Calculated properties

With r²SCAN, we obtain for Sc3TiCo4 (P4/mmm) a Vzz at the Ti nucleus of 1.20 ×10²¹ V/m², a quadrupole asymmetry parameter for titanium of 0.00, a magnitude of CQ(Ti) of 7.15 MHz and a highest pure quadrupole resonance frequency of titanium of 1.53 MHz.
With r²SCAN, we obtain for CrO2 (I4/m) a reflectivity difference ΔR between polarisations at λ = 633 nm of 4 points and an a* minus b* in the CIE L*a*b* colour space of 9.0.
Calculations on Fe2Mo3O12 (Pbcn) with r2SCAN+U, with HSE06's ε∞ yield a top of the phonon spectrum at Γ with the LO–TO correction applied of 1004 cm^-1 and a largest principal refractive index of 1.92.
Calculations on trigonal PdTe2(0001) on a triclinic HfZrO4(101) [baddeleyite (-101)] substrate with r2SCAN+rVV10 (remark: this method failed a lab check: work of separation) yield a work of separation of 0.51 J/m2.
With r²SCAN, we obtain for Pt3Ag7 (Amm2) a bare Drude plasma energy of 5.03 eV, a minimum unscreened plasma energy over polarizations of 4.63 eV, a quasi-static Q_LSPR (−ε1/ε2) at 633 nm of 0.46, a solar energy absorption of an opaque layer of 33 %, a VLT (10 nm film) of 27 % and a width of the hyperbolic region of 0.00 eV.
Calculations on Tl2CdSnBr6 (R3) with r2SCAN+rVV10 yield a Vzz at the Cd nucleus of 1.03 ×10²¹ V/m², a quadrupole asymmetry parameter for cadmium of 0.00, a Vzz at the Sn nucleus of 1.40 ×10²¹ V/m² and a quadrupole asymmetry parameter for tin of 0.00.
Calculations on RhPt6Sn (P4/mmm) with r²SCAN yield a bulk elastic modulus of 234 GPa.
With GGA-PBEsol, we obtain for carbon dioxide (CO2) (I-4m2) an atomic volume of 8.0 Å³/atom. Experiment gives CO2 (Pa-3) a volume of 14.82 Å³/atom (150 K, diffraction).
Calculations on Co2TiGe (P63/mmc) with r²SCAN yield a Vzz at the Co nucleus of -2.02 ×10²¹ V/m², a quadrupole asymmetry parameter for cobalt of 0.43, a magnitude of CQ(Co) of 20.5 MHz, a highest pure quadrupole resonance frequency of cobalt of 4.30 MHz, a Vzz at the Ti nucleus of -1.39 ×10²¹ V/m² and a quadrupole asymmetry parameter for titanium of 0.19.
Calculations on BaSr2 (R-3m) with r²SCAN yield an ε1 at 633 nm of -4.6 and an ε″(633 nm) of 9.1.
Calculations on WMo3Se8 (P-6m2) (+1.5% [11-20] uniaxial strain) with r2SCANh yield a calculated smallest direct gap of 1.679 eV.
Calculations on P incorporated on the S sublattice (PS) (6-fold site) in ikunolite (Bi4S3) (1 of 12 replaced) with HSE06+D3(BJ) yield a density of states within about 0.4 eV of the Fermi energy of 0.126 states/eV per atom.
Calculations on lanthanum fluoride molybdate (LaMoO4F) (C2/m) with r²SCAN yield a vibrational Helmholtz free energy at 50 K of 61 meV per atom, a vibrational Helmholtz free energy at 100 K of 58 meV per atom, a vibrational Helmholtz free energy at 200 K of 43 meV per atom, a vibrational Helmholtz free energy at 298 K of 20 meV per atom, a vibrational Helmholtz free energy at 600 K of -87 meV per atom and a vibrational Helmholtz free energy at 1000 K of -284 meV per atom.
With r2SCAN+rVV10, we obtain for cubic ScAs(100) on a cubic ScSe(100) substrate a work of separation of 1.71 J/m2, a minimum interfacial distance of 2.68 Å and a contact potential across the interface of 1.33 eV.
With r²SCAN, we obtain for BaIn2O4 (P21/m) a B/G ratio of 2.57, a longitudinal elastic wave velocity (vl) of 5.08 km/s, a transverse sound velocity of 2.57 km/s, an average acoustic velocity of 2.88 km/s, a characteristic Debye temperature Θ of 342 K and a minimal lattice thermal conductivity (k_min) of 0.91 W/m-K.
With r2SCAN+U, we obtain for a random solid solution of Ba3MnVO8 (R-3m) a ΔE_mix of 0.2 meV per atom, a regular-solution interaction parameter of 0.004 eV per shared site, a net magnetic spin moment μ_spin of 0.00 μB/atom, a crystallographic density Dx of 5.24 g/cm³ and a unit-cell volume increase over the Vegard value of 0.0 %.
Calculations on a neutral Zr vacancy in ZrFe6Ge4 (R-3m) (Zr-rich) with r²SCAN yield an unrelaxed formation energy E_f of 2.81 eV and a ΔM_net of 0.0 μB.
Calculations on a neutral Pd vacancy (site 1 of 2) in CaYPd6 (P-6m2) (24-atom cell) with rVV10 yield a density of states within about 0.4 eV of the Fermi energy of 0.679 states/eV per atom.
With r2SCAN+rVV10, we obtain for RbNCl (P21/c) an electron effective mass along b of 8.8 m0 and a me*[001] of 10 m0.
With r²SCAN, we obtain for Mg2Ta7V2Be32C26 (P4/mmm) a bulk elastic modulus of 218 GPa.
Calculations on La3Cu2Zn2Si4 (Immm) with r²SCAN yield an average Bader volume of La of 22.1 Å^3, an average Bader volume of Cu of 18.1 Å^3, an average Bader volume of Zn of 15.4 Å^3 and an average Bader volume of Si of 21.7 Å^3.
With GGA-PBEsol, we obtain for Ba3BPO3 (P63/mmc) (remark: without LO-TO splitting) a highest Γ-point phonon frequency of 1190 cm^-1.
Calculations on a vacant Se site (VSe) in MgCdSe2 (R3m) (Wyckoff position 3a (0, 0, 0.88)) with HSE yield a transition level (2+/0) above Ev of 1.25 eV and a transition level (2+/0) below Ec of 1.06 eV.
With r2SCAN+rVV10, we obtain for C11H10MoNO4Pt (P-1) a calculated bandgap energy of 1.86 eV.
With HSE, we obtain for the (110) facet of tantalum mononitride (TaN) (I41md) (5.1-Å-thick slab) a calculated smallest direct gap of 0.969 eV.
Calculations on perovskite InCrO3 with r2SCAN+U yield a magnetization M of 0.00 μB/atom.
With r2SCAN+rVV10, we obtain for LaYSe3 (Pnma) an average phonon frequency of the La atoms of 112 cm^-1, an average phonon frequency of the Y atoms of 134 cm^-1 and an average phonon frequency of the Se atoms of 136 cm^-1.
Calculations on the (013) surface of BeSiAsP (I212121) with r2SCAN+rVV10 yield an E_surf of 1.34 J/m2.
Calculations on theta-aluminum trifluoride with r2SCAN+SOC yield a VB spin splitting of 0.00 meV, a spin-splitting parameter α of the valence band of 0.00 eV Å, a SOC-induced conduction-band spin splitting of 0.00 meV and a SOC-induced spin-splitting parameter α (conduction band) of 0.00 eV Å.
Calculations on KNa2NiO2 (P21/c) with r²SCAN yield an average Bader volume of K of 20.6 Å^3, an average Bader volume of Na of 8.9 Å^3, an average Bader volume of Ni of 22.7 Å^3 and an average Bader volume of O of 18.7 Å^3.
With r²SCAN, we obtain for a neutral vacant Si site (VSi) in Ti7SiN8 (Fm-3m) (Si-rich) an unrelaxed formation energy E_f of 1.49 eV and a ΔM_net of 0.0 μB.
Calculations on LaCuAs (P63/mmc) (with the lattice vectors of LaAgAs) with GGA-PBEsol yield a lowest zone-center optical phonon frequency (negative if imaginary) of 83.86 cm^-1.